[G0W0@r2SCAN] K₂Hg₂O₂(O₂) in Cmmm: min. E_g^dir (G0W0, r2SCAN start) = 1.64 eV, offset of the smallest direct gap above the band gap in G0W0 starting from r2SCAN = 0.00 eV
[G0W0@r2SCAN] YAlO3 in Pnma: min. E_g^dir (G0W0, r2SCAN start) = 8.37 eV, offset of the smallest direct gap above the band gap in G0W0 starting from r2SCAN = 0.00 eV
[G0W0@r2SCAN] MgIn₂Cl₄ in Pbam: min. E_g^dir (G0W0, r2SCAN start) = 3.38 eV, offset of the smallest direct gap above the band gap in G0W0 starting from r2SCAN = 0.00 eV
[G0W0@r2SCAN] double perovskite Ba₂InSbO₆, start: r²SCAN: min. E_g^dir (G0W0, r2SCAN start) = 3.23 eV, offset of the smallest direct gap above the band gap in G0W0 starting from r2SCAN = 0.00 eV
[G0W0@r2SCAN] Cd₅Te₄Se in P3m1, start: r²SCAN: min. E_g^dir (G0W0, r2SCAN start) = 1.36 eV, offset of the smallest direct gap above the band gap in G0W0 starting from r2SCAN = 0.00 eV; vs observed: Cd5Te4Se (alloy, F-43m): band gap = 1.43 eV (photoluminescence)